Calculated properties

crystal  space group  system  method  result  experiment
NiLaO3  Imma  +0.75% shear strain between [010] and [001]  PBEsol+DMFT  electronic specific heat coefficient C_el/T 8.800 mJ/(mol K²)  NiLaO3 (R-3c): Sommerfeld coefficient = 11.7 mJ/(mol K²) (on a single crystal)
CuIrMg  Imma  -  r2SCAN  energy above the ground-state hull 43 meV atom⁻¹; E_coh 4.47 eV atom⁻¹; DOS at the Fermi level 0.50 per eV per atom; unrenormalised electronic heat capacity coefficient 3.54 mJ/(mol K²); crystallographic density D_x 10.32 g/cc; spin-orbit-corrected formation energy per atom -0.231 eV atom⁻¹  -
VMn3Li4S8  R-3m  -  r2SCAN  energy above the ground-state hull 19 meV atom⁻¹; E_coh 3.97 eV atom⁻¹; DOS at the Fermi level 0.37 per eV per atom; unrenormalised electronic heat capacity coefficient 13.9 mJ/(mol K²); crystallographic density D_x 3.20 g/cc  -
Ba2ZnB2O6  R-3m  -  r2SCAN  S_vib(50 K) 23 J/(mol K); S_vib(100 K) 73 J/(mol K); S_vib(200 K) 164 J/(mol K); S_vib(298 K) 235 J/(mol K); S_vib(600 K) 388 J/(mol K); S_vib(1000 K) 516 J/(mol K)  -